Q: What does HSE06 give for ferroelectric lithium niobate (shear strain of +2.25% between the [0001] and [11-20] directions)?
A: The mean nearest-neighbor separation is 1.899 angstrom, the shortest Li nearest-neighbour distance is 2.032 angstrom and the longest Li bond length in the first coordination shell is 2.242 angstrom.

Q: What does Boltzmann equation in PET-MAD, on a structure that the potential relaxed and DFT didn't give for Ti5Ni4CuGaGe4 in No. 82 (temperature: 300)?
A: The coherence fraction κC/κL at room temperature (MLIP, BTE) is 2.25 %, the fraction of the scattering of heat-carrying phonons arising from four-phonon (4ph) processes at room temperature in a Boltzmann transport calculation with a machine learning interatomic potential (MLIP) is 3.4 %, the phonon MFP at 50% of cumulative κL at room temperature from the Boltzmann transport equation with an MLIP is 55.6 nm, the BTE-calculated a-axis lattice thermal conductivity κL at room temperature using a machine learning potential (MLP) is 14.39 W/m·K, the bb component of the lattice thermal conductivity tensor at room temperature (BTE with MLIP force constants) is 14.39 W/m·K and the κph ∥ c (300 K, BTE, ML potential) is 15.31 W/m·K.

Q: What does HSE06 give for BiMoO4 in No. 63?
A: The calculated VBM–CBM gap is 0.0 eV.

Q: What does HSE06 give for the (110) surface of HgZnTe2 in I-42d (13.4 Å film)?
A: The E_vac − E_VBM is 5.5 eV.

Q: What does PBEsol give for full-Heusler HfPd2Sn (+1.6% biaxial strain parallel to (001), zero out-of-plane strain)?
A: The lowest ω_opt(Γ) (< 0 if imaginary) is 78.75 cm⁻¹.

Q: What does r2SCAN+rVV10 give for non-crystalline Si0.73Al0.2B0.07O0.493N0.915 (remark: a learned potential made the glass)?
A: The density ρ is 2.884 g/cm^3, the Young modulus is 188.239 GPa, the average cation coordination number is 3.968, the average bond length d_avg is 1.724 angstrom and the energy of formation is -1.677 eV per atom.

Q: What does r2SCAN with spin–orbit coupling give for electrons in MgZnS2 in R3m?
A: The Seebeck coefficient S at room temperature and doping concentration 1e+18 cm⁻³ is -304 μV K⁻¹, the Seebeck coefficient S at room temperature and doping concentration 1e+19 cm⁻³ is -129 μV K⁻¹ and the Seebeck coefficient S at room temperature and doping concentration 1e+20 cm⁻³ is -34 μV K⁻¹.

Q: What does r2SCAN+rVV10 give for Td-tungsten ditelluride?
A: The density ρ is 9.23 g/cm^3.
In experiments on WTe2 (Pmn21), the density is 9.43 g/cm³.

Task: estimate the r2SCAN result for LiMg4CoF12 in P21212.
Answer: energy above the convex hull of competing phases 18 meV per atom

Q: What does r2SCAN shifted to the HSE06 gap give for CsP2AtO8 in No. 12?
A: The optical absorption edge at 1 μm⁻¹ (direct transitions only) is 4.56 eV, the calculated optical absorption onset relative to Eg is 0.13 eV, the optical absorption edge at 10 μm⁻¹ (direct transitions only) is 4.74 eV, the coefficient of direct absorption for 589 nm light is 0.00 per μm and the theoretical maximum power conversion efficiency of a 0.5 μm thick solar cell from direct absorption is 0.0 %.

Q: What does DD-RSH-CAM give for the hafnium self-interstitial (Hf_i) in Hf3ZrO8 in No. 121 (remark: further charges may be stable)?
A: The (4+/2+) level relative to the valence band maximum is 4.73 eV, the (4+/2+) level's depth below the conduction band minimum is 2.49 eV, the (2+/+) level relative to the valence band maximum is 5.37 eV, the (2+/+) level's depth below the conduction band minimum is 1.84 eV, the (+/0) level relative to the valence band maximum is 5.42 eV and the donor ionization energy (+/0) is 1.80 eV.

Task: estimate the r2SCAN result for Sc3Mn8Al in No. 1.
Answer: closest Mn–Mn contact distance 2.47 angstrom, shortest Mn–Al distance 2.89 angstrom and shortest Sc–Mn distance 2.94 angstrom

Q: What does PBEsol give for LiTaIrAl in No. 216?
A: The calculated minimum direct band gap is 1.312 eV.

Q: What does r2SCAN give for SrCo4Al2Ge2 in No. 123?
A: The largest site-resolved magnetic moment is 0.83 μ_B, the Js is 0.00 T, the spin polarization ratio at the Fermi energy (absolute value) is 0.00 % and the energy gain of the FM state over the most stable alternative spin configuration is -9.6 meV per magnetic atom.

Task: estimate the r2SCAN result for Mg4CdSe5 in No. 160.
Answer: lowest ω_opt(Γ) (< 0 if imaginary) 30.11 cm⁻¹, orientation-averaged phonon thermal conductivity at room temperature 9.075 W/m·K, phonon thermal conductivity perpendicular to the c-axis at room temperature 11.38 W/m·K and mean κ_lat of the monoisotopic crystal at room temperature 9.642 W/m·K

Task: estimate the r2SCAN result for Ca2Pd6Zn9 in No. 191.
Answer: calculated VBM–CBM gap 0.0 eV

Task: estimate the r2SCAN result for Na2La2SSe3 in No. 156.
Answer: lowest ω_opt(Γ) (< 0 if imaginary) 17.46 cm⁻¹, average electronic part of the relative permittivity 5.099, zero-frequency electronic refractive index (directional average) 2.258 and Δn (ne − no) -0.242

Q: What does r2SCAN give for cadmium selenide in No. 160?
A: The r²SCAN energy gap without spin-orbit interaction is 1.12 eV.
In the lab, CdSe (phase not stated) shows a band gap of 1.74 eV (bulk, direct).

Task: estimate the r2SCAN result for sodium metasilicate in No. 36.
Answer: mean atomic volume 13 A^3/atom
Experimentally, it has a volume of 12.58 Å³/atom (diffraction).

Task: estimate the LDA against the same mixture relaxed again result for Ca4Hf3Ta2N10 in No. 12 (compare: mixture).
Answer: LDA energy relative to the mixture of competing phases 36 meV per atom

Q: What does r2SCAN give for Y2Sc2Si2N in No. 139?
A: The D(EF) is 0.62 per eV per atom.

Task: estimate the r2SCAN result for Ca2PtZn4Ge3 in No. 115.
Answer: Bader partial charge averaged over Ca sites 1.42 e, Bader partial charge averaged over Pt sites -1.12 e, Bader partial charge averaged over Zn sites 0.13 e and Bader partial charge averaged over Ge sites -0.75 e

Task: estimate the Boltzmann equation in r2SCAN+rVV10 result for GeSiC2 in P-4m2 (temperature: 300).
Answer: average lattice thermal conductivity at room temperature (r2SCAN+rVV10) 241.8 W/m·K, lattice contribution to the thermal conductivity along the least conducting axis at room temperature, calculated by solving the BTE with the r²SCAN functional 205.80 W/m·K, r2SCAN Boltzmann-transport lattice thermal conductivity anisotropy (highest/lowest direction) at room temperature 1.26, mean ratio of phonon line width to phonon frequency at room temperature (DFT-BTE, r2SCAN) 0.20 % and relative coherence contribution to the lattice thermal conductivity at room temperature (BTE, r2SCAN) 0.00 %

Q: What does r2SCAN give for AgTi4(PO4)6 in No. 2?
A: The energy above hull (E_hull) is 12 meV per atom, the cohesive energy per atom is 5.76 eV per atom and the density ρ is 3.21 g/cm^3.